Simulation summary

formula & space group & system & experiment & functional & remark & result \\
\hline
B1 LiCl & - & - & volume = 17.00 Å³/atom (diffraction) & r2SCAN & - & volume 16.9 Å³ per atom \\
Li$_{2}$CN$_{2}$ & I4/mmm, no. 139 & - & - & WC & - & computed band gap 3.87 eV \\
LaCoSi$_{3}$O$_{9}$ & P$\bar{6}$c2, no. 188 & - & - & r2SCAN & - & magnetic moment 0.00 μB per atom \\
Rb2KCoF6 & Fm-3m & - & - & r2SCAN & - & formation energy -2.77 eV per atom \\
La2PtSi3 & C2221 & - & - & r2SCAN & - & magnetic moment 0.00 μB per atom \\
B33 TiNi & - & - & - & PBEsol & - & density of states within about 0.2 eV of the Fermi level 0.669 states/eV per atom; mean Fermi velocity 2.119 10⁵ m/s; Drude plasma energy (mean over directions) 2.777 eV; resistivity times mean free path, ρλ (mean over directions) 21.45 10⁻¹⁶ Ω m² \\
CsCuCoS$_{2}$ & I$\bar{4}$m2, no. 119 & - & - & r²SCAN+rVV10 & - & magnetic moment 0.00 μB per atom \\
Cs2PdI6 & Fm-3m & gap: HSE06, wavelength: 589, thickness: 500 & - & r²SCAN with independent particles and HSE06's gap, where absorption reaches 1 per μm & by direct transitions alone, 0.60 eV above the indirect gap & photon energy at which absorption reaches 1 per μm 1.31 eV \\
Ba$_{2}$N & R$\bar{3}$m, no. 166 & -2.4% biaxial strain in the (0001) plane & - & MACE-MPA-0 (machine-learned potential) & - & energy relative to the unstrained cell 8.734 meV/atom; mean in-plane stress, positive in tension -1.680 GPa \\
Nb$_{2}$Ni$_{2}$Be$_{15}$ & R$\bar{3}$m, no. 166 & - & - & r2SCAN & - & density 4.22 g/cm³; energy above competing phases -3 meV/atom; cohesive energy 4.44 eV/atom; states at Fermi level 0.30 per eV per atom \\
LiHg$_{3}$ & P6$_{3}$/mmc, no. 194 & - & - & r2SCAN & - & resistivity at 300 K of a square wire 8 nm wide in r2SCAN 34.1 μΩ cm \\
BaPaP$_{2}$ & Fd$\bar{3}$m, no. 227 & - & - & r2SCAN & the magnetic order is undecided & largest atomic moment 0.54 μB; magnetisation 0.07 T; size of the spin polarisation at Fermi level 67 %; lead of parallel spins over the best other order 3 meV per magnetic atom \\
PbMo$_{2}$O$_{6}$ & P4/mmm, no. 123 & wavelength: 633, thickness: 10 & - & PBEsol & - & redness a* 13; yellowness b* -17; chroma C* 21; share of sunlight that a flat surface absorbs 51 %; transmittance of daylight through a film 10 nm thick 87 %; width of the hyperbolic range of photon energy 0.40 eV \\
LiPtH$_{2}$ & R$\bar{3}$m, no. 166 & - & - & phonons alone in PBEsol, at 300 K, with spin-orbit coupling & - & phonon-limited resistivity at 300 K, with spin-orbit coupling 5.95 μΩ cm; mean free path of electrons at 300 K, with spin-orbit coupling 27.7 nm \\
zinc-blende GaP & F-43m & +0.75% biaxial strain in the (001) plane & unstrained GaP (zincblende, F-43m): electron mass = 0.35 m_e & PBE & doubtful: the k-points may have missed a band edge, or a crossing of bands & electron effective mass 0.34 electron masses \\
delafossite CuInO$_{2}$ & R$\bar{3}$m, no. 166 & - & highest zone-centre phonon = 678 cm⁻¹ (3-layer polytype, powder, Raman) & PBEsol & without LO-TO splitting & highest zone-center phonon 660 cm⁻¹ \\